Calculated properties

Formula & Space group & Case & expt. & Method & Result \\
\hline
monoclinic La$_3$YAu$_4$Ge$_4$ & C2/m & - & - & r2SCAN & lattice constant a 18.05 Å; lattice constant b 4.449 Å; lattice constant c 7.713 Å; density 9.390 g/cm³; mean distance to the nearest neighbour 2.774 Å; β of the conventional cell 115.3 ° \\
rock-salt CdS & Fm-3m & Sn substituting for S, 1 in 16 & - & PBEsol & lattice constant a 5.441 Å; mean distance from the doped site to its 6 nearest neighbours 2.856 Å; change in volume per atom 2.487 % \\
trigonal Hf$_2$NbSe$_2$Te$_4$ & P3m1 & - & - & r2SCAN+D3(BJ) & lattice constant a 3.791 Å; lattice constant c 19.87 Å; density 7.507 g/cm³; mean distance to the nearest neighbour 2.781 Å; shortest distance from Se to its first shell of neighbours 2.677 Å; longest distance from Se to its first shell of neighbours 2.678 Å \\
rhombohedral CsIO$_3$ & R3m & -2.4% equibiaxial strain in (0001) & unstrained CsIO3 (R3m): a = 6.605 Å; unstrained CsIO3 (phase not stated): density = 4.85 g/cm³ (298 K) & r2SCAN & lattice constant a 6.462 Å; lattice constant c 8.231 Å; density 5.151 g/cm³; strain normal to the (0001) plane 1.769 % \\
cubic Sr$_2$FeNiO$_6$ & Fm$\bar{3}$m & - & - & r2SCAN & lattice constant a 7.594 Å \\
rhombohedral Cs$_2$CuCo$_3$F$_{12}$ & R$\bar{3}$m & - & - & PBE+U & lattice constant a 7.415 Å; lattice constant c 17.86 Å \\
trigonal Sr$_3$Ti$_2$AlO$_9$ & P$\bar{3}$m1 & substitutional Hf on the Ti site, sublattice concentration 1/6 & - & r2SCAN & lattice constant a 5.507 Å; lattice constant c 6.749 Å; mean distance from the doped site to its 6 nearest neighbours 2.041 Å; change in volume per atom 1.870 % \\
chalcopyrite MgSiP$_2$ & - & - & a = 5.721 Å (chalcopyrite, 298 K) & rVV10 & lattice constant a 5.732 Å; lattice constant c 10.369 Å \\
Sc2InN3 & P-3m1 & -1.2% biaxial strain in the (0001) plane & - & r2SCAN & lattice constant a 3.201 Å; lattice constant c 7.884 Å; density 5.857 g/cm³; mean distance to the nearest neighbour 2.252 Å; shortest distance from Sc to its first shell of neighbours 2.236 Å; longest distance from Sc to its first shell of neighbours 2.263 Å \\
triclinic C12H16Cl2AuN4O2 & No. 2 & -0.8% isotropic strain within the (001) plane & - & r2SCAN+D3(BJ) & lattice constant a 3.767 Å; lattice constant b 7.854 Å; lattice constant c 12.51 Å; density 2.343 g/cm³; mean distance to the nearest neighbour 1.243 Å; shortest distance from Cl to its first shell of neighbours 2.518 Å \\
monoclinic Ag$_9$Cu & C2/m & pressurized to 4 GPa & - & r2SCAN & lattice constant a 20.04 Å; lattice constant b 2.836 Å; lattice constant c 5.765 Å; density 10.60 g/cm³; mean distance to the nearest neighbour 2.786 Å; shortest distance from Cu to its first shell of neighbours 2.742 Å \\
C15 TaV$_2$ & - & - & a = 7.16 Å (MgCu2 type, neutron diffraction) & r2SCAN & lattice constant a 7.102 Å \\
cubic Cd$_4$As$_2$Br$_3$ & Pa$\bar{3}$ & - & a = 12.625 Å (150 K, diffraction) & PBEsol & lattice constant a 12.614 Å \\
orthorhombic Ta$_2$Zn$_3$Al$_3$ & Pmmm & substitutional In on the Zn site (next to 4 Al, 4 Ta and 4 Zn), sublattice concentration 1/12 & - & r2SCAN & lattice constant a 3.936 Å; lattice constant b 3.991 Å; lattice constant c 7.804 Å; mean distance from the doped site to its 12 nearest neighbours 2.853 Å; change in volume per atom 1.687 % \\
AlAs & P42/mnm & -3.6% uniaxial strain along [110] & unstrained AlAs (F-43m): density = 3.73 g/cm³ (300 K) & r2SCAN & lattice constant a 6.815 Å; lattice constant c 4.065 Å; density 3.590 g/cm³; mean distance to the nearest neighbour 2.434 Å; shortest distance from As to its first shell of neighbours 2.425 Å; longest distance from As to its first shell of neighbours 2.464 Å \\
fluorite-type PtSn$_2$ & Fm$\bar{3}$m & substitutional Sc on the Sn site, sublattice concentration 1/16 & - & r2SCAN & lattice constant a 6.460 Å; mean distance from the doped site to its 4 nearest neighbours 2.756 Å; change in volume per atom -0.952 % \\
orthorhombic Cu$_2$GeSe$_3$ & - & - & a = 11.854, b = 3.954, c = 5.489 Å (polycrystal, 295 K, powder X-ray diffraction, on the paper's own axes), density = 5.57 g/cm³ & r2SCAN & lattice constant a 3.988 Å; lattice constant b 11.73 Å; lattice constant c 5.540 Å; density 5.596 g/cm³; mean distance to the nearest neighbour 2.387 Å \\
wurtzite-stannite Cu$_2$HgGeS$_4$ & - & - & a = 7.688, b = 6.556, c = 6.314 Å (X-ray powder diffraction, on the paper's own axes), density = 5.5185 g/cm³ (high-temperature orthorhombic, calculated from X-ray cell) & HSE06 & lattice constant a 7.731 Å; lattice constant b 6.591 Å; lattice constant c 6.336 Å; density 5.437 g/cm³; mean distance to the nearest neighbour 2.293 Å \\
trigonal Ga$_2$Al$_2$N$_3$As & P3m1 & +3% equibiaxial strain in (0001) & - & r2SCAN & lattice constant a 3.417 Å; lattice constant c 10.88 Å; density 4.684 g/cm³; mean distance to the nearest neighbour 1.999 Å; shortest distance from As to its first shell of neighbours 2.300 Å; longest distance from As to its first shell of neighbours 2.480 Å \\
rhombohedral Sn$_3$Si$_2$ & R3m & -0.8% uniaxial deformation along [11$\bar{2}$0] & - & r2SCAN & lattice constant a 4.334 Å; lattice constant c 53.07 Å; density 4.785 g/cm³; mean distance to the nearest neighbour 2.572 Å; shortest distance from Sn to its first shell of neighbours 2.589 Å; longest distance from Sn to its first shell of neighbours 2.845 Å \\
L10 VIr & P4/mmm & Ga substituting for Ir, 25% Ga & - & r2SCAN & lattice constant a 2.690 Å; lattice constant c 3.769 Å; mean distance from the doped site to its 12 nearest neighbours 2.682 Å; change in volume per atom -0.070 % \\
tetragonal Nb$_2$Co$_2$SiGe & P$\bar{4}$m2 & +1.2% uniaxial deformation along [001] & - & HSE06 & lattice constant a 3.947 Å; lattice constant c 5.667 Å; density 7.604 g/cm³; mean distance to the nearest neighbour 2.424 Å; shortest distance from Co to its first shell of neighbours 2.414 Å; longest distance from Co to its first shell of neighbours 2.446 Å \\
orthorhombic GaCl & Cmcm & +1.6% uniaxial deformation along [001] & - & rVV10 & lattice constant a 3.819 Å; lattice constant c 4.860 Å; density 3.398 g/cm³; mean distance to the nearest neighbour 2.470 Å; shortest distance from Cl to its first shell of neighbours 2.470 Å; longest distance from Cl to its first shell of neighbours 2.470 Å \\
Al5Si & Cmmm & - & - & r2SCAN & lattice constant a 3.999 Å; lattice constant b 11.62 Å; lattice constant c 3.989 Å; density 2.920 g/cm³; mean distance to the nearest neighbour 2.771 Å \\